DFT results

Compound & Symmetry & Case & observed & Functional & Result \\
\hline
CuIrTi & Cmcm & - & - & PET-OMAD-S (machine-learned potential) & minimum optical phonon frequency ω$_{min}$ at the Γ point (imaginary modes negative) 42.78 cm⁻¹ \\
ZnPt$_6$Rh$_5$ & Immm & - & - & r²SCAN & unsigned on-site spin magnetic moment (Pt, w/ SOC) 0.14 Bohr magnetons; net μ$_{spin}$ (SOC) 2.29 μB per formula unit \\
palladium(II) selenide (PdSe) & P4$_2$/mmc & (101) facet, 6.3-Å-thick slab & - & HSE06 & theoretical direct band gap 1.002 eV \\
ZnPd$_2$Mg$_3$Y$_3$ & P$\bar{6}$2m & - & - & r²SCAN & Y 4d contribution to N(E$_F$) in states per eV per Y atom 1.21; Pd 4d contribution to N(E$_F$) in states per eV per Pd atom 0.14; Zn 3d contribution to N(E$_F$) in states per eV per Zn atom 0.009 \\
Sc$_6$SbAs$_2$S$_3$ & C2/m & - & - & r²SCAN & average net Bader charge per Sc atom 1.64 e; average net Bader charge per Sb atom -1.55 e; average net Bader charge per As atom -1.79 e; average net Bader charge per S atom -1.57 e \\
CaTl$_2$O$_2$ & R$\bar{3}$m & - & - & r2SCAN+rVV10 & minimum calcium–oxygen bond distance d$_{min}$ 2.38 Å; minimum thallium–oxygen bond distance d$_{min}$ 2.54 Å \\
ordered In$_{0.5}$Ga$_{0.5}$F$_3$ & R$\bar{3}$ & - & - & r²SCAN & ρ 4.77 g/cm³; formation energy ΔE$_{cp}$ relative to the most competing phases -6 meV per atom; cohesive energy 4.17 eV atom⁻¹ \\
LaPb$_6$O$_7$Cl & C2/m & - & - & r2SCAN and r2SCAN+rVV10 & largest ω$_{LO}$ among the polar modes 564 cm⁻¹ \\
SnTl$_2$MnPo$_4$ & I$\bar{4}$2m & - & - & r2SCAN + spin-orbit coupling & orbital moment of Mn for c-axis magnetisation 0.067 Bohr magnetons; m$_L$(Mn) with spins along the a direction 0.066 Bohr magnetons \\
Ga$_2$CuSc$_2$ & C2/m & - & - & r²SCAN & C$_{46}$ 4.5 GPa \\
Bi$_2$BaF$_{12}$ & P$\bar{1}$ & - & - & r2SCAN+rVV10 & average net Bader charge per Ba atom 1.79 e; average net Bader charge per Bi atom 3.01 e; average net Bader charge per F atom -0.65 e \\
SnCdCs$_2$Cl$_6$ & Fm$\bar{3}$m & - & - & r2SCAN + spin-orbit coupling & valence-band spin-splitting energy 0.00 meV; linear-in-k valence-band spin-splitting parameter 0.00 eV Å; conduction-band spin splitting Δ$_c$ 0.00 meV; linear spin-splitting coefficient of the conduction band 0.00 eV Å \\
molybdenum (Mo) & Fddd & - & Mo (Im-3m): volume 15.59 Å³/atom (diffraction) & SevenNet-l3i5 (machine-learned potential) & V/N 16.0 A^3/atom \\
ordered FeSn$_{0.5}$Ge$_{0.5}$ & P4/mmm & - & - & LDA & minimum optical phonon frequency ω$_{min}$ at the Γ point (imaginary modes negative) 83.80 cm⁻¹ \\
HgCuAgSiSe$_4$ & I$\bar{4}$ & nitrogen incorporated on the selenium sublattice, in the growth environment that most promotes this defect & - & r2SCAN with HSE06 band edges & E$_{form}$ (E$_F$ at midgap) 3.26 eV \\
PtFrIO$_6$ & P312 & - & - & r²SCAN & density of states effective mass for electrons 2.9 mₑ; 300 K effective density of conduction-band states N$_C$ 1.2e+20 per cm³; energy separation to the next conduction band 0.66 eV; effective mass of a hole (m*$_h$) 13 mₑ; hole DOS effective mass 23 mₑ; effective density of states in the valence band at 300 K 2.8e+21 per cm³ \\